DFT results

[PET-OMat-S (machine-learned potential)] WHfN₂ (P6̄m2, no. 187): cell volume per atom = 11.0 A^3/atom
[DFT-PBEsol] zinc-blende HgSe (F4̄3m, no. 216): cell volume per atom = 29.0 A^3/atom [experiment: volume = 27.98 Å³/atom (diffraction)]
[DFT (r2SCAN)] La2Au (Cmc21): cell volume per atom = 32.0 A^3/atom
[DFT (r2SCAN)] Nb₃Pb₂CsO₁₀ (Pmc2₁, no. 26): cell volume per atom = 15.2 A^3/atom
[DFT-PBEsol] Li2ScRhSi2 (Pmn21): cell volume per atom = 15.6 A^3/atom
[r²SCAN+rVV10] CdCs₂S₂ (Ibam, no. 72): cell volume per atom = 34.2 A^3/atom
[DFT (r2SCAN)] BaHfN2 (P63/mmc): cell volume per atom = 15.4 A^3/atom
[WC] ScNi6AsP3 (P-6m2): cell volume per atom = 12.2 A^3/atom
[DFT (r2SCAN)] Li₃Cs₃As₂ (P6̄2m, no. 189): cell volume per atom = 41.7 A^3/atom
[MACE-MPA-0 (machine-learned potential)] ScSb₂FeO₆ (R3m, no. 160): cell volume per atom = 14.7 A^3/atom
[r²SCAN+D4] GeAsS (P-3m1): cell volume per atom = 23.1 A^3/atom
[DFT-PBEsol] Be₂Br₃F (P3̄1m, no. 162): cell volume per atom = 24.1 A^3/atom
[DFT (r2SCAN)] InPd₅S (P4/mmm, no. 123): cell volume per atom = 15.8 A^3/atom
[DFT (r2SCAN)] SnNi₂Y (P6₃/mmc, no. 194): cell volume per atom = 17.6 A^3/atom
[r²SCAN+U+rVV10] MoCoI₅ (C2/m, no. 12): cell volume per atom = 34.3 A^3/atom
[r²SCAN+rVV10] SnPb₃S₄ (Pm, no. 6): cell volume per atom = 25.7 A^3/atom
[r²SCAN+rVV10] TlC₄F (P1, no. 1): cell volume per atom = 14.2 A^3/atom
[PBE+U] CaFeO3 (Pnma): cell volume per atom = 11.1 A^3/atom
[DFT-PBE] tetragonal TlInSe2 (I4/mcm): cell volume per atom = 29.8 A^3/atom [experiment: volume = 27.77 Å³/atom (diffraction)]
[DFT (r2SCAN)] MoNiSi (Cmcm): cell volume per atom = 12.1 A^3/atom
[DFT-PBE] NiFe₂CrTi₄ (R3m, no. 160): cell volume per atom = 13.3 A^3/atom
[r²SCAN+rVV10] NaSbBr₆ (R3, no. 146): cell volume per atom = 31.5 A^3/atom
[DFT (r2SCAN)] IrRu (P4/mmm, no. 123): cell volume per atom = 13.9 A^3/atom
[SevenNet-0 (machine-learned potential)] Co2PdNi (Pmmm): cell volume per atom = 12.2 A^3/atom
[MACE-MPA-0 (machine-learned potential)] NbTiC₂ (P3̄m1, no. 164): cell volume per atom = 11.3 A^3/atom
[DFT-PBEsol] Ta₄ScC₃ (R3̄m, no. 166): cell volume per atom = 13.3 A^3/atom
[r²SCAN+rVV10] BiCa₄AsI₂ (R3̄m, no. 166): cell volume per atom = 32.7 A^3/atom
[BLYP] c-BN, (001) in-plane biaxial strain of -2%: cell volume per atom = 5.9 A^3/atom [experiment: unstrained BN (F-43m): volume = 5.91 Å³/atom (diffraction)]
[DFT (r2SCAN)] ReGaCs₂O₆ (P1̄, no. 2): cell volume per atom = 21.5 A^3/atom
[r²SCAN+rVV10] Ac₂ZnK₂S₅ (P3m1, no. 156): cell volume per atom = 28.5 A^3/atom
[DFT (r2SCAN)] Ir₃GdB₂ (P6/mmm, no. 191): cell volume per atom = 13.4 A^3/atom
[DFT (r2SCAN)] epsilon-VO₅P (Cc, no. 9): cell volume per atom = 11.7 A^3/atom [experiment: VO5P (Pnma): volume = 11.87 Å³/atom (diffraction)]